With DFT (r2SCAN), we obtain for Ni₅Sb (Cmme) a mean Bader effective charge QB of Ni of -0.06 e and a mean Bader effective charge QB of Sb of 0.31 e. Calculations on CoIrMn₂ (I4̄m2) with DFT (r2SCAN) yield a bare Drude plasma energy of 4.21 eV, a smallest principal value of unscreened ħω_p of 4.11 eV, a position of the lowest plasmon resonance of 22.07 eV, a solar absorptance αs (opaque) of 40 %, a T_lum (film thickness 10 nm) of 17 % and an energy width ΔE of the hyperbolic window of 0.00 eV. Calculations on the trirutile Bi₂MgO₆(001) surface (19.6 Å thick film) with LAK (remark: doubtful: it includes the strain energy of another functional's geometry) yield a surface formation energy of 1.66 J/m2. With hybrid DFT (HSE06), we obtain for Ge on La's site next to interstitial O in hexagonal La2O3 (P-3m1) (remark: the host may rearrange around Ge_La–O_i(-3)) a net spin magnetic moment ms at defect charge -3 of 0 μB. With r²SCAN+rVV10, we obtain for orthorhombic Ag₃PS₄(100)/cubic AgSbF₆(100) a separation work of 0.558 J/m2, a d_min (film–substrate) of 2.41 Å and a dipole potential step across the interface of -0.496 eV. With DFT-PBEsol, we obtain for AlBaHSn (P3m1) a me* of 0.40 m_0. With TASK, we obtain for Co₂GeMn (Fm3̄m) (+1.6% biaxial strain in (001), no Poisson relaxation) (remark: doubtful: the run may have ended in a false, metastable or unconverged electronic or spin state) a N(E) within ~0.2 eV of EF of 0.532 states/eV per atom, a mean Fermi velocity ⟨vF⟩ of 4.141 10⁵ m/s, a degree of spin polarisation around EF of -12.92 % and a largest local spin magnetic moment μ_spin of 3.564 μB. In experiments on unstrained Co2GeMn (Fm-3m), the ordered moment is 3.25 μB (for Mn, XMCD). With DFT (r2SCAN), we obtain for L10 PdZn (P4/mmm) a ⟨ε2^inter⟩ (800–2500 nm) of 12. With MACE-MPA-0 (machine-learned potential), we obtain for Mg₃O₅Zn₂ (R3̄m) a bulk modulus B of 159 GPa. With DFT (r2SCAN), we obtain for D022 NbPd₃ (I4/mmm) (under biaxial strain of +2.4% in the (001) plane) a V/N of 15.6 Å³/atom. As measured, unstrained NbPd3 (I4/mmm) has a volume of 15.01 Å³/atom (diffraction). Calculations on Ba₆S₁₄Zn₆Zr (I4/mcm) with r²SCAN+rVV10 yield an average Bader volume per Ba atom of 26.6 Å3, an average Bader volume per Zn atom of 12.3 Å3, an average Bader volume per Zr atom of 12.2 Å3 and an average Bader volume per S atom of 29.1 Å3. Calculations on F₄OV₂ (C2/c) with r²SCAN+U yield a frequency of the highest phonon mode of 647 cm⁻¹, a highest LO phonon frequency at Γ of 647 cm⁻¹, a ⟨ωph⟩ of 318 cm⁻¹, an equivalent Debye temperature for the first phonon frequency moment of 610 K, a maximum phonon gap width Δω_max of 0 cm⁻¹ and a zero-point vibrational energy (ZPVE) of 59.1 meV/atom. Calculations on In₂Mg₅ (Cmcm) with DFT (r2SCAN) yield an intraband plasma frequency of 6.23 eV, a vF,rms of 9.70 ×10⁵ m/s, an electrical resistivity times electron MFP of 13.7 ×10⁻¹⁶ Ω m², a minimum plasma energy ħω_p of 5.14 eV, a maximum plasma energy ħω_p of 6.78 eV and a resistivity–mean free path product along the best axis of 11.8 ×10⁻¹⁶ Ω m². Calculations on Al₄Mo₂Yb (I4/mmm) with DFT (r2SCAN) yield a shear modulus G of 88.1 GPa, a Young's modulus of 217 GPa, a Poisson's ratio ν of 0.23, a D_calc of 6.57 g/cm^3, a bulk modulus B of 133 GPa and a universal anisotropy index A^U of 0.12. Calculations on Co₃SiY₂ (P6₃/mmc) with DFT (r2SCAN) yield an Y 4d projected DOS at the Fermi level (states/eV per Y atom) of 0.48, a Co 3d projected DOS at the Fermi level (states/eV per Co atom) of 0.48 and a Si 3p projected DOS at the Fermi level (states/eV per Si atom) of 0.22. Calculations on a neutral Bi-site vacancy (V_Bi) in anti-Th3P4-type Bi₃La₄ (bismuth-rich environment) with r²SCAN+rVV10 yield an E_f (unrelaxed) of 3.99 eV and a Δμ_tot of 0.7 μB. Calculations on positive charge carriers (holes) in S₃SeSn₄ (Pm) with r²SCAN + spin-orbit coupling (remark: The undoped crystal's own electrons and holes change the coefficient by 10 μV/K or more up to 10¹⁸ per cm³ at 900 K, and the second set's often at heavier doping and lower temperature too. Those values hang on the gap, and on giving electrons and holes the same relaxation time. r2SCAN usually makes a gap too narrow. HSE06 gives these bands a gap of 0.99 eV) yield a (PF/τ)_max (600 K, abs(S) ≥ 100 μV/K) of 12 ×10¹⁰ W/(m K² s). Calculations on CoPdCu (P4/nmm) with DFT (r2SCAN) yield a V/N of 12.6 Å³/atom. Calculations on a Cd-site vacancy (V_Cd) in Cd₂MgSe₄Zn (I4̄) (2c position, (x, y, z) = (0, 0.5, 0.25), growth chemical potentials minimizing the defect's E_form) with r²SCAN+rVV10 with HSE06 band edges yield a defect formation energy of the +2 charge state for EF at the valence band edge of 1.51 eV, a defect formation energy of the 0 charge state for EF at the valence band edge of 2.56 eV, a defect formation energy of the -1 charge state for EF at the valence band edge of 2.85 eV and a defect formation energy of the -2 charge state for EF at the valence band edge of 4.13 eV. With r²SCAN+rVV10 shifted to the HSE06 gap, we obtain for Al₂As₄Ba₂Mg (C2/m) a calculated excess of the optical onset over the energy gap of 0.56 eV, a threshold energy for direct absorption of 10 per micrometer of 2.14 eV, an α_dir(589 nm) of 7.2 per μm and an ideal solar cell efficiency for a 0.5 μm thick absorber with direct absorption only of 16.0 %. With r²SCAN+U, we obtain for the fresnoite-type Ba₂O₈Si₂V(110) surface (Ba-terminated, with 2 O beneath, from the bulk band edges) a surface IP of 3.38 eV. Calculations on Al₃MnRu₂ (P4/mmm) with DFT (r2SCAN) yield a max. atomic moment of 3.62 μB, a spontaneous magnetization of 0.00 T, a magnitude of the spin polarisation P at the Fermi energy of 0.00 % and an E(lowest non-FM order) − E(FM) of -75 meV per magnetic atom. With DFT-PBEsol, we obtain for VH4O2Cl2 (C2/m) (remark: not the ground state) a net magnetization of 0.33 μ_B/atom. With DFT (r2SCAN), we obtain for Y2MnFeO6 (P21/c) a bulk modulus B of 175 GPa. Calculations on SrPtH4 (Immm) (+2.25% shear strain between [001] and [100]) with r²SCAN-L yield a me* of 0.31 m_0. With DFT (r2SCAN), we obtain for CdO₂Zn (P4̄m2) a V/N of 13.9 Å³/atom. Calculations on K2RhH2F8 (P21/c) with r²SCAN shifted to the HSE06 gap yield a calculated excess of the optical onset over the energy gap of 0.05 eV, a threshold energy for direct absorption of 10 per micrometer of 4.94 eV, an α_dir(589 nm) of 0.00 per μm and an ideal solar cell efficiency for a 0.5 μm thick absorber with direct absorption only of 3.4 %. With DFT (r2SCAN), we obtain for Al₃AuCoNiZr₃ (P6̄) an average Bader volume per Zr atom of 14.3 Å3, an average Bader volume per Co atom of 20.4 Å3, an average Bader volume per Ni atom of 24.7 Å3, an average Bader volume per Au atom of 28.8 Å3 and an average Bader volume per Al atom of 11.0 Å3. With DFT (r2SCAN), we obtain for Ru2Sb3Te (Pm) an average Bader volume per Ru atom of 18.3 Å3, an average Bader volume per Sb atom of 23.5 Å3 and an average Bader volume per Te atom of 25.2 Å3. Calculations on KBaAs (P63/mmc) with r²SCAN+rVV10 yield a V/N of 32.8 Å³/atom. With DFT (r2SCAN), we obtain for CLa₆OSn₂ (Fm3̄m) a small-sphere absorption in water over the 400–700 nm range of 16 μm²/μm³ and a small-sphere absorption in water over the 700–1350 nm range of 9.5 μm²/μm³. With DFT (r2SCAN), we obtain for phosphorus replacing silicon at the interface between IrSi(001) and Si(111) (1.3×10¹⁴ cm⁻²) (remark: an idealized interface; this method failed its lab check) a barrier height for electrons (ΦB,n) of 0.12 eV and a barrier height for hole injection from the contact of 0.66 eV.